Simulation summary

At the r²SCAN+rVV10 level, ordered PtSe1.5S0.5 (space group P-3m1) shows a volume of 20.6 Å³ per atom.
At the r²SCAN+rVV10 level, NaAsSe2 (space group Pc) shows a volume of 25.7 Å³ per atom. Experiment gives NaAsSe2 (Pbca) a volume of 26.13 Å³/atom (diffraction).
At the r²SCAN level, Ba3Ge4Si2 (space group C2/m) shows a volume of 28.1 Å³ per atom.
At the r²SCAN level, Ba3Au4Ge2 (space group C2/m) shows a volume of 28.4 Å³ per atom.
At the PBEsol level, Ca8Zn3Ag (space group P422) shows a volume of 29.7 Å³ per atom.
At the r²SCAN level, CuAu-ordered In0.5Ga0.5P (space group P-4m2) shows a volume of 22.9 Å³ per atom.
According to EAM (force field), Co2Fe (space group C2/c) (uniaxially strained by -1.2% along [010]) has a volume of 11.2 Å³ per atom.
At the PBEsol level, scheelite hafnium germanate ((001) in-plane biaxial strain of -1.2%) shows a volume of 10.1 Å³ per atom. In the lab, unstrained HfGeO4 (I41/a) shows a volume of 10.34 Å³/atom (diffraction).
At the PET-OMAD-S (machine-learned potential) level, ordered NaHgAs0.5P0.5 (space group P-4m2) shows a volume of 22.3 Å³ per atom.
According to PBEsol, ordered Mg0.5Hg0.5Se0.75S0.25 (space group Pm) has a volume of 26.6 Å³ per atom.
According to r²SCAN, HfZr5N6 (space group C2/m) has a volume of 12.0 Å³ per atom.
According to MACE-MPA-0 (machine-learned potential), TaTiW2 (space group Imm2) has a volume of 16.6 Å³ per atom.
According to r²SCAN, Hf2MoAl3 (space group P63/mmc) has a volume of 17.5 Å³ per atom.
At the PBEsol level, LuIrAl (space group P-62m) shows a volume of 18.0 Å³ per atom.
According to TM, Ag3PS4 (space group I-42m) has a volume of 21.3 Å³ per atom. Measurements on Ag3PS4 (Pmn21) find a volume of 21.32 Å³/atom (diffraction).
At the r²SCAN+rVV10 level, pyrite-type MgSe2 (space group Pa-3) shows a volume of 22.3 Å³ per atom.
At the r²SCAN level, Sc2Pt3Si5 (space group Cmc21) shows a volume of 15.8 Å³ per atom.
According to rev-vdW-DF2, VPtSe4 (space group C2/m) has a volume of 20.8 Å³ per atom.
According to PBEsol, Cu2CdSiSSe3 (space group Cm) (uniaxially strained by -0.8% along [100]) has a volume of 21.0 Å³ per atom.
According to HSE06, ZrMn2As2 (space group I4/mmm) has a volume of 17.4 Å³ per atom.
At the r²SCAN level, Y2(CN2)NI (space group Cmmm) shows a volume of 17.0 Å³ per atom.
According to MACE-MPA-0 (machine-learned potential), CsBe4P3 (space group P4/mmm) has a volume of 17.0 Å³ per atom.
According to r²SCAN, Ca3Pd8Zn (space group R3m) has a volume of 18.2 Å³ per atom.
At the r²SCAN+rVV10 level, Ba4PtHgI2 (space group P2/m) shows a volume of 40.9 Å³ per atom.